* Li2LaNpO2Te2 (P4mm): r²SCAN effective mass of holes in the a–b plane 18 m_e, m*h,∥c 29 m_e
* CuBeGaSe3 (I-42d, no. 122): HSE06 calculated Eg 2.21 eV
* Sc4PdInGa2 (R-3m, no. 166): r²SCAN Sc 3d electron count per atom (filled states) 1.8, DOS-weighted average of E − EF over occupied Sc 3d states -2.04 eV, Pd 4d electron count per atom (filled states) 9.3, DOS-weighted average of E − EF over occupied Pd 4d states -3.59 eV, In 5s electron count per atom (filled states) 1.2, DOS-weighted average of E − EF over occupied In 5s states -6.27 eV
* Cd0.6875Zn0.3125Se/Zn0.375Cd0.0625Mg0.5625S0.4375Se0.5625 on InP(001): HSE06 + spin-orbit coupling conduction band offset ΔEc (positive if lower in Cd0.6875Zn0.3125Se) 0.818 eV, valence band offset ΔEv (positive if lower in Zn0.375Cd0.0625Mg0.5625S0.4375Se0.5625) 0.608 eV, calculated energy gap of Cd0.6875Zn0.3125Se 1.56 eV, calculated energy gap of Zn0.375Cd0.0625Mg0.5625S0.4375Se0.5625 2.98 eV
* CaPuBr6 (R-3, no. 148): r2SCAN+rVV10 electron effective mass 14.00 m_e
* CdHg2Zn2Se5 (I-4m2, no. 119), keeping the MgHg2Zn2Se5 lattice: PBEsol (remark: doubtful: the gap is so narrow that the bands may be crossed or inverted) calculated lowest direct bandgap 0.021 eV
* Mg15Ag (P-6m2, no. 187): r²SCAN imaginary part of the interband dielectric function at 3 eV 2.5, imaginary part of the interband dielectric function at 5 eV 0.49
* Ca3Fe2Hf2SiO12 (I41/acd, no. 142): HSE06 calculated Eg 4.37 eV
* Sn3SSe5 (P3m1, no. 156): rVV10 lowest zone-centre optic mode frequency (negative when imaginary) 20.74 cm⁻¹
* Re2P (Pnma, no. 62): r²SCAN shear modulus 198 GPa, modulus of elasticity in tension 491 GPa, Poisson's coefficient ν 0.24, theoretical density 16.4 g cm⁻³, bulk modulus −V(∂P/∂V) 313 GPa, elastic anisotropy index Aᵁ 0.07; vs measured: density 16.4 g/cm³ (X-ray), bulk modulus 304 GPa (powder)
* scandium(III) telluride (C2/c, no. 15): r2SCAN+rVV10 shifted to the HSE06 gap n(589 nm) at 17° from the a axis 3.88, refractive index nb at 589 nm 4.19, principal refractive index at 589 nm (axis inclined 36° to c) 4.77
* TiWRu4ZnSn (P4/mmm), (113) surface: r²SCAN specific surface energy 2.52 J/m^2